AcPb₂NaSe₄ (I4/mmm) was studied in r2SCAN+rVV10, where its density-of-states mass of conduction electrons equals 0.36 m₀, its N_C (300 K) equals 5.3e+18 cm⁻³, its energy separation between the two lowest conduction bands equals 0.28 eV, its hole effective mass equals 0.18 m₀, its hole DOS effective mass equals 0.28 m₀ and its effective DOS N_v (T = 300 K) equals 3.7e+18 cm⁻³.
Ga4PAs3 (Pm) (on the lattice of Al4PAs3) was studied in LDA, where its calculated smallest direct gap equals 0.620 eV. Measurements on Ga4PAs3 (alloy, F-43m) find a band gap of 1.72 eV (film, photoluminescence).
A neutral vacant Zn site (Va_Zn) (site 1 of 4) in ordered Cd₀.₅Zn₀.₅Se₀.₅Te₀.₅ (P1) (32-site supercell, all Δμ = 0 relative to the elemental phases) was studied in GGA-PBEsol, where its formation energy equals 2.17 eV.
Within r2SCAN+U shifted to the HSE06 gap, Sr3PaV2O9 (P1) is found to have a calculated optical absorption onset relative to E_g of 0.07 eV, a direct absorption onset at α = 10 μm⁻¹ of 1.96 eV, a coefficient of direct absorption for 589 nm light of 30 per μm and an ideal solar cell efficiency η (thickness L = 0.5 μm, direct absorption) of 23.2 %.
Within MACE-MPA-0 (machine-learned potential), tetragonal Fe2B (I4/mcm) (at 16 GPa) is found to have a lowest q = 0 optical phonon frequency ν_opt (minus sign if imaginary) of 95.43 cm⁻¹.
Within r²SCAN, Zr₂CrLaN₄ (Cmcm) is found to have an elastic modulus c11 of 333 GPa, an elastic modulus c12 of 139 GPa, an elastic modulus c13 of 107 GPa, an elastic modulus c22 of 381 GPa, an elastic modulus c23 of 116 GPa and an elastic modulus c33 of 338 GPa.
A La-on-Pt antisite (La_Pt) in double perovskite PtZnLa₂O₆ was studied in HSE (remark: further charges may be stable), where its (0/-) CTL above the VBM equals 0.37 eV and its (0/-) CTL below the CBM equals 2.97 eV.
Within r²SCAN, the (110) face of In₄Mg₄Ca₃ (Immm) is found to have a γ_surf of 0.76 J/m^2.